First-principles data

DFT (r2SCAN) gives SnCu₇ (space group Fm3̄m, cubic) a ΔHf of 0.06 eV atom⁻¹. DFT (r2SCAN) gives ReMoVB₆ (space group P3m1, trigonal) a ρ of 8.33 g/cm3, a formation energy with respect to competing phases of 38 meV atom⁻¹, an E_coh of 6.63 eV atom⁻¹ and a DOS at the Fermi level of 0.28 per eV per atom. r2SCAN+rVV10 gives Zn₂Ca (space group Imma, orthorhombic) a volume per atom of 20.3 Å^3/atom. DFT-LDA predicts that CuAl₂ (copper dialuminide) (space group P3̄m1, trigonal) has a volume per atom of 13.9 Å^3/atom. In the lab, CuAl2 (I4/mcm) shows a volume of 14.96 Å³/atom (diffraction). DFT (r2SCAN) predicts that Ru₄MoLaGe₃ (space group I4mm, tetragonal) has a ΔHf of -0.46 eV atom⁻¹. hybrid DFT (HSE06) gives Sm4Ni3WO12 (space group P-1) (remark: 4f levels left out) a theoretical minimum direct band gap of 3.15 eV. DFT (r2SCAN) predicts that benitoite (TiBaSi₃O₉) has a theoretical bandgap energy of 3.69 eV. r2SCAN+rVV10 gives TlCl (thallium chloride) (space group Cmmm, orthorhombic) a ρ of 6.60 g/cm3, a formation energy with respect to competing phases of 34 meV atom⁻¹ and an E_coh of 3.01 eV atom⁻¹. In experiments on TlCl (Pm-3m), the cohesive energy is 508 kJ/mol (heats of formation). In experiments on TlCl (cubic, Pm-3m), the density is 7.004 g/cm³.